Computed values

- Cs2ScI5 (P4/mmm), +0.75% [001] uniaxial strain: HSE a-axis length 8.452 Å, lattice parameter c 5.823 Å, density ρ 3.774 g/cm^3, mean nearest-neighbour (NN) spacing 3.200 Å, shortest bond length from I to its first coordination sphere 2.868 Å, longest I–neighbour distance in the first coordination sphere 2.911 Å
- AgMnTiS4 (Imma), Pt(Ag), substitution level 1/4: GGA-PBEsol a-axis length 7.024 Å, unit cell dimension b 7.173 Å, lattice parameter c 9.922 Å, average distance from the dopant site to its 4 nearest neighbors 2.300 Å, lattice volume change on a per-atom basis -2.213 %
- Mg3Zn2S3Se2 (R3m): GGA-PBEsol a-axis length 3.995 Å, lattice parameter c 48.87 Å, density ρ 3.375 g/cm^3, mean nearest-neighbour (NN) spacing 2.395 Å, shortest bond length from Mg to its first coordination sphere 2.436 Å, longest Mg–neighbour distance in the first coordination sphere 2.581 Å
- Sr2Au4ZnSi3 (C222), Sn substituting for Si (5-fold site), 1 in 9: r²SCAN a-axis length 6.277 Å, unit cell dimension b 6.353 Å, lattice parameter c 10.31 Å, average distance from the dopant site to its 5 nearest neighbors 2.806 Å, lattice volume change on a per-atom basis 2.289 %
- MgNbPt2 (P4/mmm): r²SCAN a-axis length 2.879 Å, lattice parameter c 7.638 Å, density ρ 13.31 g/cm^3, mean nearest-neighbour (NN) spacing 2.779 Å, closest atom–atom distance 2.767 Å
- BaIn2 (Imma), (001) plane strained biaxially by +1.5%: r²SCAN a-axis length 5.356 Å, unit cell dimension b 8.740 Å, lattice parameter c 8.509 Å, density ρ 6.120 g/cm^3, mean nearest-neighbour (NN) spacing 3.185 Å, shortest bond length from Ba to its first coordination sphere 3.575 Å
- Fe6CoPd3Ni2 (P4mm), Cu(Pd) (site 3 of 3), x_Cu = 8.33%: r²SCAN a-axis length 2.669 Å, lattice parameter c 21.02 Å, average distance from the dopant site to its 12 nearest neighbors 2.653 Å, lattice volume change on a per-atom basis -0.632 %
- LiN3 (lithium azide) (C2/m): r²SCAN a-axis length 5.541 Å, unit cell dimension b 3.296 Å, lattice parameter c 4.849 Å, β 105.03 degrees; vs experimental value: a = 5.627, b = 3.319, c = 4.979 Å (on the paper's own axes)
- CrF3 (chromic fluoride) (R-3c): r²SCAN+U a-axis length 4.916 Å, lattice parameter c 13.296 Å; vs experimental value: a = 4.98, c = 13.22 Å (trigonal)
- Sc2Al3BN6 (R3), (0001) plane strained biaxially by +3%: GGA-PBEsol a-axis length 5.644 Å, lattice parameter c 14.11 Å, density ρ 3.401 g/cm^3, mean nearest-neighbour (NN) spacing 1.815 Å, shortest bond length from B to its first coordination sphere 1.609 Å, longest B–neighbour distance in the first coordination sphere 1.732 Å
- Ga4AlN2As3 (R3m), +2% [1-100] uniaxial strain: r²SCAN a-axis length 3.718 Å, lattice parameter c 45.43 Å, density ρ 5.197 g/cm^3, mean nearest-neighbour (NN) spacing 2.166 Å, shortest bond length from As to its first coordination sphere 2.344 Å, longest As–neighbour distance in the first coordination sphere 2.442 Å
- Hg3Mg5S7Se (P3m1), (0001) plane strained biaxially by -2%: r²SCAN a-axis length 4.030 Å, lattice parameter c 27.07 Å, density ρ 4.479 g/cm^3, mean nearest-neighbour (NN) spacing 2.470 Å, shortest bond length from Se to its first coordination sphere 2.508 Å, longest Se–neighbour distance in the first coordination sphere 2.642 Å
- C18H16N2O4 (P-1): r²SCAN+D3(BJ) a-axis length 5.737 Å, unit cell dimension b 7.811 Å, lattice parameter c 8.695 Å, density ρ 1.457 g/cm^3, mean nearest-neighbour (NN) spacing 1.122 Å, shortest bond length from H to its first coordination sphere 1.048 Å; vs experimental value: a = 5.741, b = 8.219, c = 8.838 Å (single crystal, 293 K, single-crystal X-ray diffraction, on the paper's own axes)
- Zr3Se2 (I4/mmm), at a pressure of 3 GPa: r²SCAN+D3(BJ) a-axis length 3.602 Å, lattice parameter c 15.88 Å, density ρ 6.961 g/cm^3, mean nearest-neighbour (NN) spacing 2.730 Å, shortest bond length from Se to its first coordination sphere 2.713 Å, longest Se–neighbour distance in the first coordination sphere 2.796 Å
- 3R-moly disulfide: r²SCAN+D3(BJ) a-axis length 3.171 Å, lattice parameter c 18.44 Å, density ρ 4.965 g/cm^3, mean nearest-neighbour (NN) spacing 2.400 Å, average bond length from Mo to its 6 closest atoms 2.401 Å; vs experimental value: a = 3.16, c = 18.33 Å (3R), density = 5.0098 g/cm³ (3R, single crystal)
- C11H13ClN2O (P-1), +1% [100] uniaxial strain: HSE06+D3 a-axis length 7.262 Å, unit cell dimension b 8.557 Å, lattice parameter c 9.757 Å, density ρ 1.382 g/cm^3, mean nearest-neighbour (NN) spacing 1.155 Å, shortest bond length from O to its first coordination sphere 1.004 Å; vs experimental value: C11H13ClN2O (P-1): a = 7.348, b = 8.642, c = 9.832 Å (single crystal, 296 K, single-crystal X-ray diffraction, on the paper's own axes)
- BeCdGe2As4 (I-4), Si(Ge) (site 1 of 2), substitution level 1/10: r²SCAN a-axis length 5.652 Å, lattice parameter c 11.18 Å, average distance from the dopant site to its 4 nearest neighbors 2.393 Å, lattice volume change on a per-atom basis -0.466 %
- RuIn3 (P42/mnm): SCAN a-axis length 6.985 Å, lattice parameter c 7.272 Å; vs experimental value: a = 6.995, c = 7.236 Å (powder X-ray diffraction)
- TaPtSe3Te (Cm), (100) plane strained biaxially by +1%: r²SCAN+D3(BJ) a-axis length 13.90 Å, unit cell dimension b 3.678 Å, lattice parameter c 6.218 Å, density ρ 8.620 g/cm^3, mean nearest-neighbour (NN) spacing 2.546 Å, shortest bond length from Ta to its first coordination sphere 2.447 Å
- monazite-type lanthanum orthovanadate: SCAN a-axis length 6.709 Å, unit cell dimension b 7.272 Å, lattice parameter c 8.374 Å, β 125.70 degrees; vs experimental value: b = 7.276, c = 6.717 Å (monoclinic monazite, 300 K, P21/n setting, powder XRD, on the paper's own axes)
- Sn6SiGe3 (Imm2): r²SCAN a-axis length 4.358 Å, unit cell dimension b 4.383 Å, lattice parameter c 31.14 Å, density ρ 5.351 g/cm^3, mean nearest-neighbour (NN) spacing 2.636 Å, shortest bond length from Si to its first coordination sphere 2.526 Å
- wurtzite cadmium(II) selenide, (11-20) plane strained biaxially by -1%: r²SCAN a-axis length 4.324 Å, lattice parameter c 7.014 Å, density ρ 5.539 g/cm^3, mean nearest-neighbour (NN) spacing 2.648 Å, shortest bond length from Se to its first coordination sphere 2.648 Å, longest Se–neighbour distance in the first coordination sphere 2.653 Å; vs experimental value: unstrained CdSe (P63mc): a = 6.05 Å, density = 5.66 g/cm³
- Ba3STe2 (P-3m1): r²SCAN a-axis length 4.829 Å, lattice parameter c 11.90 Å, density ρ 4.831 g/cm^3, mean nearest-neighbour (NN) spacing 3.391 Å
- Pb2Nb2O3(SeO3)4 (C2/c): SCAN a-axis length 26.666 Å, unit cell dimension b 7.032 Å, lattice parameter c 7.691 Å, β 94.25 degrees
- Sc3Zn8Al (R3m): r²SCAN a-axis length 5.169 Å, lattice parameter c 25.16 Å
- Mn2Hf2CSi2 (I4/mmm), no spin: GGA-PBEsol a-axis length 3.755 Å, lattice parameter c 13.19 Å, density ρ 9.555 g/cm^3, mean nearest-neighbour (NN) spacing 2.152 Å
- Heusler Ru2HfSn: LDA a-axis length 6.324 Å
- cubic dirubidium sulfide: rVV10 a-axis length 7.745 Å; vs experimental value: a = 7.65 Å
- W3Al4 (I4/mmm): r²SCAN a-axis length 3.219 Å, lattice parameter c 20.61 Å, density ρ 10.25 g/cm^3, mean nearest-neighbour (NN) spacing 2.696 Å, average bond length from W to its 14 closest atoms 2.883 Å
- Rb2Li2ThO4 (C2/m): r²SCAN a-axis length 12.79 Å, unit cell dimension b 3.624 Å, lattice parameter c 6.735 Å, density ρ 5.500 g/cm^3, mean nearest-neighbour (NN) spacing 2.213 Å, β (conventional cell) 111.5 degrees
- ScPt2Hg (P4/mmm): r²SCAN a-axis length 4.185 Å, lattice parameter c 3.976 Å, density ρ 15.16 g/cm^3, mean nearest-neighbour (NN) spacing 2.886 Å
- Mn2IrN (P-6m2), Fe(Mn), substitution level 1/18: r²SCAN a-axis length 2.650 Å, lattice parameter c 6.602 Å, average distance from the dopant site to its 3 nearest neighbors 1.948 Å, lattice volume change on a per-atom basis -0.042 %